Computed values

Compound; Symmetry; expt.; Functional; Result
TiFe2Al5; I4/mmm; -; r²SCAN; "log-log slope of magnetic moment versus volume 0.94; B 124 GPa"
4H(b)-TaSe2; -; TaSe2 (phase not stated): bulk modulus = 44 GPa; r²SCAN+rVV10; "log-log slope of magnetic moment versus volume 2.27; B 35.6 GPa"
zirconium manganese nickel phosphide (Zr4MnNiP2); No. 6; -; r²SCAN; "log-log slope of magnetic moment versus volume 1.50; B 142 GPa"
Zr-Co-Pt compound ZrCo4Pt; No. 216; -; r²SCAN; "log-log slope of magnetic moment versus volume 0.86; B 198 GPa"
HfTi4Mn5; P4/mmm; -; r²SCAN; "log-log slope of magnetic moment versus volume 2.80; B 78.2 GPa"
gadolinium gold aluminum germanide (GdAuAl4Ge2); No. 166; -; r²SCAN; "log-log slope of magnetic moment versus volume 0.04; B 91.0 GPa"
manganese boride (Mn3B2); No. 127; -; r²SCAN; "log-log slope of magnetic moment versus volume 1.29; B 250 GPa"
cubic VPbO3; No. 221; -; r²SCAN+U; "log-log slope of magnetic moment versus volume 0.93; B 198 GPa"
manganese platinum selenide (MnPt3Se8); No. 166; -; r²SCAN+rVV10; "log-log slope of magnetic moment versus volume 0.23; B 30.1 GPa"
Nb-Fe-Ru compound NbFe2Ru; No. 216; -; r²SCAN; "log-log slope of magnetic moment versus volume 1.00; B 208 GPa"
La-Ag-Ga compound La3Ag2Ga; No. 123; -; r²SCAN; log-log slope of magnetic moment versus volume -2.56
strontium ruthenium nitride (Sr3RuN3); No. 176; -; r²SCAN; "log-log slope of magnetic moment versus volume 0.37; B 64.3 GPa"
Co-Pt compound CoPt; No. 129; -; r²SCAN; "log-log slope of magnetic moment versus volume 0.50; B 239 GPa"
barium ruthenium oxide (BaRu6O12); No. 85; -; r²SCAN; "log-log slope of magnetic moment versus volume 1.01; B 148 GPa"
perovskite SrIrO3; Pnma; bulk modulus = 187.1 GPa; r²SCAN; "log-log slope of magnetic moment versus volume 0.24; B 189 GPa"
V-Fe compound V6Fe7; No. 166; -; r²SCAN; "log-log slope of magnetic moment versus volume 2.44; B 155 GPa"
Ni-Pd-Cu compound Ni2Pd3Cu; No. 123; -; r²SCAN; "log-log slope of magnetic moment versus volume 0.55; B 183 GPa"
Y-Sc compound Y4Sc3; No. 139; -; r²SCAN; "log-log slope of magnetic moment versus volume 0.22; B 43.8 GPa"
barium palladium antimonide (Ba5Pd2Sb); No. 140; -; r²SCAN; "log-log slope of magnetic moment versus volume 2.24; B 25.0 GPa"
iron nitride (Fe3N2); No. 57; -; r²SCAN; "log-log slope of magnetic moment versus volume 0.69; B 151 GPa"
La-Mg-Co-Al compound La2MgCoAl; No. 123; -; r²SCAN; "log-log slope of magnetic moment versus volume 3.49; B 49.9 GPa"
Cr3GeC2; No. 194; -; r²SCAN; "log-log slope of magnetic moment versus volume 1.45; B 148 GPa"
Zr-Mn-Al compound ZrMn2Al10; No. 63; -; r²SCAN; "log-log slope of magnetic moment versus volume 2.90; B 98.3 GPa"
Ti-Ta-Mn-Co compound TiTaMnCo; No. 99; -; r²SCAN; "log-log slope of magnetic moment versus volume 1.68; B 203 GPa"